Computed values

At the r2SCAN level, SrAgIn₆ (P4/mmm) shows a ΔE_hull of 2 meV per atom, an E_coh per atom of 2.66 eV/atom, a density of states at the Fermi energy of 0.26 per eV per atom, a band-structure Sommerfeld coefficient γ_band of 4.80 mJ/(mol K²) and a crystallographic density D_x of 6.75 g/cm^3.
At the r2SCAN level, ZrNbPt₄ (C2/m) shows a ΔE_hull of 55 meV per atom, an E_coh per atom of 6.74 eV/atom, a density of states at the Fermi energy of 0.30 per eV per atom, a band-structure Sommerfeld coefficient γ_band of 4.20 mJ/(mol K²), a crystallographic density D_x of 15.84 g/cm^3 and an energy of formation including the spin-orbit interaction of -0.895 eV/atom.
According to r2SCAN, YIr₁₂B₆ (R3̄m) has a ΔE_hull of 97 meV per atom, an E_coh per atom of 6.96 eV/atom, a density of states at the Fermi energy of 0.69 per eV per atom, a band-structure Sommerfeld coefficient γ_band of 31.0 mJ/(mol K²), a crystallographic density D_x of 16.69 g/cm^3 and an energy of formation including the spin-orbit interaction of -0.276 eV/atom.
According to r2SCAN, TiCrIrGa (F4̄3m) has a ΔE_hull of 96 meV per atom, an E_coh per atom of 5.09 eV/atom, a density of states at the Fermi energy of 0.61 per eV per atom, a band-structure Sommerfeld coefficient γ_band of 5.72 mJ/(mol K²), a crystallographic density D_x of 10.64 g/cm^3 and an energy of formation including the spin-orbit interaction of -0.548 eV/atom.
At the r2SCAN level, Co₃Ni (P6₃/mmc) shows a ΔE_hull of 0.0 meV per atom, an E_coh per atom of 4.73 eV/atom, a density of states at the Fermi energy of 0.50 per eV per atom, a band-structure Sommerfeld coefficient γ_band of 4.68 mJ/(mol K²) and a crystallographic density D_x of 9.22 g/cm^3.
At the r2SCAN level, Sr₂Au₂In₃ (C2/m) shows a ΔE_hull of 76 meV per atom, an E_coh per atom of 3.13 eV/atom, a density of states at the Fermi energy of 0.52 per eV per atom, a band-structure Sommerfeld coefficient γ_band of 8.54 mJ/(mol K²), a crystallographic density D_x of 8.21 g/cm^3 and an energy of formation including the spin-orbit interaction of -0.618 eV/atom.
At the r2SCAN level, Y2Pd2Zn15 (R-3m) shows a ΔE_hull of 6 meV per atom, an E_coh per atom of 2.40 eV/atom, a density of states at the Fermi energy of 0.36 per eV per atom, a band-structure Sommerfeld coefficient γ_band of 16.0 mJ/(mol K²) and a crystallographic density D_x of 7.73 g/cm^3.
At the r2SCAN level, BaMgCu₂Si₂ (P3̄m1) shows a ΔE_hull of 77 meV per atom, an E_coh per atom of 3.77 eV/atom, a density of states at the Fermi energy of 0.48 per eV per atom, a band-structure Sommerfeld coefficient γ_band of 6.84 mJ/(mol K²) and a crystallographic density D_x of 4.89 g/cm^3.
According to r2SCAN+rVV10, commensurate CDW 1T-TaSe2 (P-1) has a ΔE_hull of 8 meV per atom, an E_coh per atom of 5.51 eV/atom, a density of states at the Fermi energy of 0.18 per eV per atom, a band-structure Sommerfeld coefficient γ_band of 1.29 mJ/(mol K²), a crystallographic density D_x of 8.39 g/cm^3 and an energy of formation including the spin-orbit interaction of -0.927 eV/atom. Measurements on TaSe2 (2H, P63/mmc) find a density of 8.669 g/cm³. Measurements on TaSe2 (P63/mmc) find a Sommerfeld coefficient of 4.5 mJ/(mol K²) (with the Fermi surface partly gapped by charge-density waves, from the heat capacity).
At the r2SCAN level, HfRhIrIn (F4̄3m) shows a ΔE_hull of 38 meV per atom, an E_coh per atom of 6.12 eV/atom, a density of states at the Fermi energy of 0.71 per eV per atom, a band-structure Sommerfeld coefficient γ_band of 6.72 mJ/(mol K²), a crystallographic density D_x of 14.5 g/cm^3 and an energy of formation including the spin-orbit interaction of -0.785 eV/atom.
According to r2SCAN, ScZrZnAl (P4mm) has a ΔE_hull of 52 meV per atom, an E_coh per atom of 4.12 eV/atom, a density of states at the Fermi energy of 0.30 per eV per atom, a band-structure Sommerfeld coefficient γ_band of 2.84 mJ/(mol K²) and a crystallographic density D_x of 5.06 g/cm^3.
According to r2SCAN, Co₂Ni₂Ir₅ (C2/m) has a ΔE_hull of 67 meV per atom, an E_coh per atom of 5.99 eV/atom, a density of states at the Fermi energy of 1.02 per eV per atom, a band-structure Sommerfeld coefficient γ_band of 21.60 mJ/(mol K²), a crystallographic density D_x of 17.1 g/cm^3 and an energy of formation including the spin-orbit interaction of 0.045 eV/atom.
At the r2SCAN level, Fe2NbIn (P4/mmm) shows a ΔE_hull of 148 meV per atom, an E_coh per atom of 4.45 eV/atom, a density of states at the Fermi energy of 0.55 per eV per atom, a band-structure Sommerfeld coefficient γ_band of 5.16 mJ/(mol K²) and a crystallographic density D_x of 8.63 g/cm^3.
At the r2SCAN level, HfTi₄Al (Cmmm) shows a ΔE_hull of 68 meV per atom, an E_coh per atom of 4.92 eV/atom, a density of states at the Fermi energy of 1.19 per eV per atom, a band-structure Sommerfeld coefficient γ_band of 16.86 mJ/(mol K²), a crystallographic density D_x of 6.20 g/cm^3 and an energy of formation including the spin-orbit interaction of -0.135 eV/atom.
At the r2SCAN level, Cu₈TeS₄ (Cm) shows a ΔE_hull of 75 meV per atom, an E_coh per atom of 3.63 eV/atom, a density of states at the Fermi energy of 0.41 per eV per atom, a band-structure Sommerfeld coefficient γ_band of 12.5 mJ/(mol K²), a crystallographic density D_x of 5.44 g/cm^3 and an energy of formation including the spin-orbit interaction of -0.146 eV/atom.
At the r2SCAN level, Ag₄Al (I4/m) shows a ΔE_hull of 36 meV per atom, an E_coh per atom of 3.04 eV/atom, a density of states at the Fermi energy of 0.27 per eV per atom, a band-structure Sommerfeld coefficient γ_band of 3.25 mJ/(mol K²) and a crystallographic density D_x of 9.08 g/cm^3.
At the r2SCAN+rVV10 level, Ag₅SbTe₆ (C2/m) shows a ΔE_hull of 25 meV per atom, an E_coh per atom of 2.86 eV/atom, a density of states at the Fermi energy of 0.50 per eV per atom, a band-structure Sommerfeld coefficient γ_band of 14.0 mJ/(mol K²), a crystallographic density D_x of 7.79 g/cm^3 and an energy of formation including the spin-orbit interaction of -0.052 eV/atom.
At the r2SCAN level, BaYPt₂Zn₂ (P3̄m1) shows a ΔE_hull of 15 meV per atom, an E_coh per atom of 4.28 eV/atom, a density of states at the Fermi energy of 0.62 per eV per atom, a band-structure Sommerfeld coefficient γ_band of 8.76 mJ/(mol K²), a crystallographic density D_x of 8.99 g/cm^3 and an energy of formation including the spin-orbit interaction of -0.853 eV/atom.
According to r2SCAN, YPd2Ga (P63/mmc) has a ΔE_hull of 5 meV per atom, an E_coh per atom of 4.71 eV/atom, a density of states at the Fermi energy of 0.53 per eV per atom, a band-structure Sommerfeld coefficient γ_band of 5.00 mJ/(mol K²) and a crystallographic density D_x of 8.29 g/cm^3.
According to r2SCAN, Hf3Ru4Al (Pmmm) has a ΔE_hull of 9 meV per atom, an E_coh per atom of 6.82 eV/atom, a density of states at the Fermi energy of 0.26 per eV per atom, a band-structure Sommerfeld coefficient γ_band of 4.96 mJ/(mol K²), a crystallographic density D_x of 12.55 g/cm^3 and an energy of formation including the spin-orbit interaction of -0.848 eV/atom.
According to r2SCAN, Cr₃IrB₃ (Cmcm) has a ΔE_hull of 99 meV per atom, an E_coh per atom of 5.45 eV/atom, a density of states at the Fermi energy of 0.35 per eV per atom, a band-structure Sommerfeld coefficient γ_band of 5.74 mJ/(mol K²), a crystallographic density D_x of 9.16 g/cm^3 and an energy of formation including the spin-orbit interaction of -0.287 eV/atom.
At the r2SCAN level, Mn4GeSiC2 (P-6m2) shows a ΔE_hull of 105 meV per atom, an E_coh per atom of 4.68 eV/atom, a density of states at the Fermi energy of 0.08 per eV per atom, a band-structure Sommerfeld coefficient γ_band of 1.44 mJ/(mol K²) and a crystallographic density D_x of 6.56 g/cm^3.
At the r2SCAN level, Mg₃Au₄Ga₄ (Immm) shows a ΔE_hull of 46 meV per atom, an E_coh per atom of 3.11 eV/atom, a density of states at the Fermi energy of 0.31 per eV per atom, a band-structure Sommerfeld coefficient γ_band of 8.0 mJ/(mol K²), a crystallographic density D_x of 9.40 g/cm^3 and an energy of formation including the spin-orbit interaction of -0.391 eV/atom.
At the r2SCAN level, Co₄Pd₂Pt (Cmmm) shows a ΔE_hull of 102 meV per atom, an E_coh per atom of 4.66 eV/atom, a density of states at the Fermi energy of 0.77 per eV per atom, a band-structure Sommerfeld coefficient γ_band of 12.74 mJ/(mol K²), a crystallographic density D_x of 11.78 g/cm^3 and an energy of formation including the spin-orbit interaction of 0.028 eV/atom.
According to r2SCAN, TiNi₉Ge₂ (P4/mmm) has a ΔE_hull of 2 meV per atom, an E_coh per atom of 4.84 eV/atom, a density of states at the Fermi energy of 0.44 per eV per atom, a band-structure Sommerfeld coefficient γ_band of 12.4 mJ/(mol K²) and a crystallographic density D_x of 8.96 g/cm^3.
According to r2SCAN, K2NaZnF6 (Fm-3m) has a ΔE_hull of 0.0 meV per atom, an E_coh per atom of 3.60 eV/atom, a density of states at the Fermi energy of 0.61 per eV per atom, a band-structure Sommerfeld coefficient γ_band of 14.5 mJ/(mol K²) and a crystallographic density D_x of 3.32 g/cm^3.
According to r2SCAN, NbV₄Mo₃ (Pmmm) has a ΔE_hull of 42 meV per atom, an E_coh per atom of 5.33 eV/atom, a density of states at the Fermi energy of 1.02 per eV per atom, a band-structure Sommerfeld coefficient γ_band of 19.28 mJ/(mol K²) and a crystallographic density D_x of 8.30 g/cm^3.
According to r2SCAN, Hf6CuBi2 (P-62m) has a ΔE_hull of 0.0 meV per atom, an E_coh per atom of 5.40 eV/atom, a density of states at the Fermi energy of 0.63 per eV per atom, a band-structure Sommerfeld coefficient γ_band of 13.32 mJ/(mol K²), a crystallographic density D_x of 13.27 g/cm^3 and an energy of formation including the spin-orbit interaction of -0.204 eV/atom.
According to r2SCAN, Mn₂Zn (I4/mmm) has a ΔE_hull of 0.0 meV per atom, an E_coh per atom of 2.74 eV/atom, a density of states at the Fermi energy of 0.63 per eV per atom, a band-structure Sommerfeld coefficient γ_band of 4.44 mJ/(mol K²) and a crystallographic density D_x of 6.80 g/cm^3.
At the r2SCAN level, Mo₁₂Al₃Si (Pmmm) shows a ΔE_hull of 1 meV per atom, an E_coh per atom of 5.47 eV/atom, a density of states at the Fermi energy of 0.50 per eV per atom, a band-structure Sommerfeld coefficient γ_band of 18.7 mJ/(mol K²) and a crystallographic density D_x of 8.73 g/cm^3.
At the r2SCAN level, Ba3In8Ge3 (Immm) shows a ΔE_hull of 128 meV per atom, an E_coh per atom of 3.01 eV/atom, a density of states at the Fermi energy of 0.42 per eV per atom, a band-structure Sommerfeld coefficient γ_band of 13.7 mJ/(mol K²) and a crystallographic density D_x of 6.45 g/cm^3.
According to r2SCAN, Nb₅GaSi₂ (I4/mcm) has a ΔE_hull of 0.0 meV per atom, an E_coh per atom of 6.20 eV/atom, a density of states at the Fermi energy of 0.28 per eV per atom, a band-structure Sommerfeld coefficient γ_band of 5.20 mJ/(mol K²) and a crystallographic density D_x of 7.47 g/cm^3.